CaLa5Si12ON21 (P1) by HSE06 -> volume 12.5 Å³/atom
Li3Cr2(PO4)2F2 (P-1) by r²SCAN+U -> volume 10.6 Å³/atom
KPd2P2 (I4/mmm) by PET-MAD-S 1.6 (machine-learned potential) -> volume 21.2 Å³/atom
CuCdAlS3 (Cm) by r2SCAN -> volume 20.5 Å³/atom
SnPbC2Si8 (P1) by SevenNet-l3i5 (machine-learned potential) -> volume 18.7 Å³/atom
ZnRh2 (Fd-3m) by OFR2 -> volume 14.9 Å³/atom
Ni3PtCu4 (P2/m) by EAM (force field) -> volume 11.5 Å³/atom
CsBi2F7 (Cmmm), P = 7.5 GPa by MS0 -> volume 17.6 Å³/atom
BeHg2Se3 (Cmc2_1) by HISS -> volume 24.1 Å³/atom
MgSn2HgS4 (P2/m) by PBEsol -> volume 21.4 Å³/atom
Na3Al2V3O12 (Ia-3d) by r²SCAN+U -> volume 11.1 Å³/atom
Yb3Ag2HgGe3 (Ima2) by SevenNet-l3i5 (machine-learned potential) -> volume 22.0 Å³/atom
Ta2NbC3 (Immm) by r2SCAN -> volume 11.2 Å³/atom
KInNb2B4O12 (Pc) by r2SCAN -> volume 13.5 Å³/atom
LaIrZn11 (C2/m) by r2SCAN -> volume 15.8 Å³/atom
GaAlN2 (Pmmn), -3% (100) biaxial strain by PET-OMat-S+D3(BJ) (machine-learned potential) -> volume 8.5 Å³/atom
MgTa7W8 (P-43m), non-spin-polarized by r2SCAN -> volume 16.8 Å³/atom
Li2PtH6 (Fm-3m), +1.2% (001) biaxial strain by PBEsol -> volume 8.1 Å³/atom
ScZrTa2C4 (I4/mmm) by r2SCAN -> volume 11.8 Å³/atom
Na3Mn3CrSe8 (R-3m) by r2SCAN -> volume 22.2 Å³/atom
NaHg2IO6 (R-3) by r2SCAN -> volume 13.1 Å³/atom
CsSbS2 (P21/c) by MS2 -> volume 33.3 Å³/atom [experiment: volume 32.64 Å³/atom (diffraction)]
RbTlPSe4 (P21/m) by r²SCAN+rVV10 -> volume 29.8 Å³/atom
Sc2Br4ICl (Cm) by r²SCAN+rVV10 -> volume 31.0 Å³/atom